Simulation summary

r²SCAN run on KNa2BO3 in Pmmn finished: cell volume per atom = 13 A^3/atom [experiment: volume = 13.45 Å³/atom (diffraction)]
r²SCAN run on Ta-Nb-Pd compound TaNb14Pd in Cmmm finished: elastic modulus c44 = 60.6 GPa, elastic modulus c55 = 30.7 GPa, elastic modulus c66 = 25.0 GPa
r²SCAN run on titanium aluminum carbide (Ti4Al3C6) in P63/mmc finished: bulk elastic modulus = 219 GPa
r2SCAN + spin-orbit coupling run on tetraindium tritelluride in Pnnm (remark: The undoped crystal's own electrons and holes change the coefficient by 10 μV/K or more up to 10¹⁸ per cm³ at 600 K and up to 10¹⁹ at 900 K, and the second set's often at heavier doping and lower temperature too. Those values, of which some even have their sign reversed, hang on the gap, and on giving electrons and holes the same relaxation time. r2SCAN usually makes a gap too narrow. HSE06 gives these bands a gap of 0.44 eV) finished: intrinsic electrical conductivity in the a direction divided by the relaxation time at 300 K = 0.0020 ×10¹⁸ per Ω m s, intrinsic electrical conductivity in the a direction divided by the relaxation time at 600 K = 0.12 ×10¹⁸ per Ω m s, intrinsic electrical conductivity in the a direction divided by the relaxation time at 900 K = 0.71 ×10¹⁸ per Ω m s, intrinsic b-axis conductivity per unit relaxation time (σb/τ) at T = 300 K = 0.0040 ×10¹⁸ per Ω m s, intrinsic b-axis conductivity per unit relaxation time (σb/τ) at T = 600 K = 0.20 ×10¹⁸ per Ω m s, intrinsic b-axis conductivity per unit relaxation time (σb/τ) at T = 900 K = 0.96 ×10¹⁸ per Ω m s
r2SCAN+rVV10 run on thallium praseodymium promethium sulfide (Tl2PrPmS4) in P2/m (remark: 4f levels left out) finished: E_above_hull = 1 meV atom⁻¹, ρ = 6.17 g/cc, formation enthalpy with spin-orbit coupling = -1.644 eV/atom
SevenNet-0 (machine-learned potential) run on rubidium lanthanum lead fluoride (RbLaPbF6) in P3 finished: bulk elastic modulus = 49 GPa
a dielectric-dependent hybrid + spin-orbit coupling run on LaGa0.75In0.25O3/potassium niobate heterojunction grown on SrTiO3(001) (remark: this method failed a lab check: barrier for electrons) finished: conduction band offset of KNbO3 with respect to LaGa0.75In0.25O3 = -2.671 eV
r²SCAN run on zirconium cobalt boride (ZrCo5B2) in Immm finished: reflectance at a wavelength of 450 nm = 58 %, reflectance at a wavelength of 550 nm = 58 %, reflectance at a wavelength of 633 nm = 58 %, reflectance at a wavelength of 650 nm = 58 %
r2SCAN with HSE06 band edges run on double perovskite barium indium tantalate, Va_{O} (remark: further charges may be stable) finished: unpaired electron count at charge +2 = 0.00, unpaired electron count at charge +1 = 1, unpaired electron count at charge 0 = 0.00, unpaired electron count at charge -1 = 1, unpaired electron count at charge -2 = 2
SevenNet-0 (machine-learned potential) run on barium copper phosphide (Ba3Cu4P4) in P-3m1, Sr_{Ba} (site 2 of 2), 1 of 9 replaced finished: ΔE_sub = -0.1 eV
r2SCAN+rVV10 run on C28H28CoN2O12 in P-1 finished: G = 12.0 GPa, tensile modulus = 30.9 GPa, transverse contraction ratio = 0.29, ρ = 1.77 g/cc, hydrostatic bulk modulus = 20.8 GPa, elastic anisotropy index Aᵁ = 3.5
r2SCAN+SOC run on Ba-Zn-Al compound Ba2ZnAl in Imm2, biaxially strained by -2.25% in the (100) plane (remark: doubtful: the k-mesh, or the interpolation on it, may be too coarse) finished: electronic density of states near the Fermi level (within about 0.2 eV) = 0.790 states/eV per atom, avg. Fermi velocity vF = 3.753 10⁵ m/s